Calculated properties

When Ca2VN3 [Cmce] is calculated with r²SCAN, the V/N is 14 Å³/atom. Measurements on Ca2VN3 (C2/c) find a volume of 14.09 Å³/atom (293 K, diffraction).

We ran r2SCAN shifted to the HSE06 gap on Cu3Li2SbO8 [R-3] and found that its long-wavelength refractive index is 2.42, its clamped-ion dielectric permittivity ε(∞) is 5.85, its n at 589 nm is 2.83, its long-wavelength birefringence is 0.112, its Δn(589 nm) is 0.246 and its direct absorption onset at α = 1 μm⁻¹ is 2.24 eV.

We ran r²SCAN on Ru2VGe [Fm-3m] (remark: the magnetic order is undecided) and found that its largest atomic magnetic moment is 1.04 μ_B, its magnetisation μ_0M is 0.22 T, its abs((N_↑ − N_↓)/(N_↑ + N_↓)) at E_F is 98 % and its lowest energy among non-FM spin configurations, referenced to FM is 4 meV per magnetic atom.

We ran r²SCAN on Ca4InSn2 [R-3m] and found that its heat of formation is -0.6 eV/atom.

We ran r²SCAN on InRhTiMg [P4mm] and found that its interband part of Im ε(ω) at a photon energy of 0.5 eV is 56, its interband part of Im ε(ω) at a photon energy of 0.75 eV is 57, its interband part of Im ε(ω) at a photon energy of 1 eV is 44, its interband part of Im ε(ω) at a photon energy of 1.25 eV is 29, its interband part of Im ε(ω) at a photon energy of 1.5 eV is 31 and its interband part of Im ε(ω) at a photon energy of 2 eV is 20.

We ran r²SCAN on K2Zn2Si8O19 [C2] and found that its conduction-band effective mass is 0.55 m₀.

When Mn4Fe8GeSi3 [R-3m] is calculated with r²SCAN, the Mn 3d partial density of states at the Fermi level per eV per Mn atom is 0.46, the Fe 3d partial density of states at the Fermi level per eV per Fe atom is 0.77, the Ge 4s partial density of states at the Fermi level per eV per Ge atom is 0.009, the Ge 4p partial density of states at the Fermi level per eV per Ge atom is 0.087 and the Si 3p partial density of states at the Fermi level per eV per Si atom is 0.089.

When Cr4V2O9 [P-3c1] is calculated with r2SCAN+U, the vibrational Helmholtz free energy at 50 K is 76 meV/atom, the vibrational Helmholtz free energy at 100 K is 75 meV/atom, the vibrational Helmholtz free energy at 200 K is 70 meV/atom, the vibrational Helmholtz free energy at 298 K is 59 meV/atom, the vibrational Helmholtz free energy at 600 K is -11 meV/atom and the vibrational Helmholtz free energy at 1000 K is -157 meV/atom.